| compound | space group | system | lab value | functional | result |
|---|---|---|---|---|---|
| C20H14Br4N6O6 | P-1 | - | - | r2SCAN+rVV10 | N 2p orbital occupancy per atom 3.2; barycentre of the filled part of the N 2p band referenced to the valence band edge E$_v$ -4.38 eV; Br 4p orbital occupancy per atom 4.9; barycentre of the filled part of the Br 4p band referenced to the valence band edge E$_v$ -2.79 eV |
| LaPdGe | No. 109 | - | - | r²SCAN | elastic stiffness constant C$_{11}$ 136 GPa; elastic stiffness constant C$_{12}$ 60.6 GPa; elastic stiffness constant C$_{13}$ 76.9 GPa; elastic stiffness constant C$_{33}$ 156 GPa; elastic stiffness constant C$_{44}$ 23.9 GPa; elastic stiffness constant C$_{66}$ 25.7 GPa |
| K2TlInBr6 | R3 | - | - | r2SCAN+rVV10 | mean atomic volume 35.7 Å³/atom |
| orthorhombic MgGeN$_2$ | No. 33 | atoms: as cut | MgGeN2 (Pna21): band gap 4.28 eV (film, optical transmittance) | DD-RSH-CAM | theoretical DD-RSH-CAM band gap 4.89 eV |
| La5InTe8 | I-4 | - | - | r2SCAN+rVV10 | bulk/shear modulus ratio 1.93; speed of longitudinal sound waves 3.57 km/s; shear wave velocity 1.98 km/s; Debye velocity 2.20 km/s; Θ$_D$ 205 K; minimum phonon thermal conductivity 0.41 W/mK |
| EuIn$_2$ | No. 194 | - | - | r²SCAN | real part of the dielectric function at 633 nm 4.4; dielectric loss factor ε″ at 633 nm wavelength 47 |
| WMo$_3$S$_8$ | No. 187 | at 600 K | - | r2SCAN+rVV10 | lattice thermal conductivity κ$_L$ in the a direction 62 W/mK; κ$_{lat}$ (b axis) 62 W/mK; lattice thermal conductivity along [001] 0.72 W/mK |
| SrB$_4$O$_7$ | No. 31 | - | volume 8.42 Å³/atom (diffraction) | r2SCAN+rVV10 | mean atomic volume 8.3 Å³/atom |